Q: What does an estimate of Ce³⁺'s light (r²SCAN+U ΔSCF and a learned potential's force constants) give for monoclinic Rb₂GdScO₄ (space group P2/m)?
A: The estimated Stokes shift of the Ce³⁺ emission is 0.31 eV and the estimated bandwidth of each component of the Ce³⁺ emission doublet at 300 K is 246 meV.

Task: estimate the an estimate of Ce³⁺'s light (r²SCAN+U ΔSCF and a learned potential's force constants) result for orthorhombic BaSBr (space group Immm).
Answer: estimated Stokes shift of the Ce³⁺ emission 0.19 eV and estimated bandwidth of each component of the Ce³⁺ emission doublet at 300 K 172 meV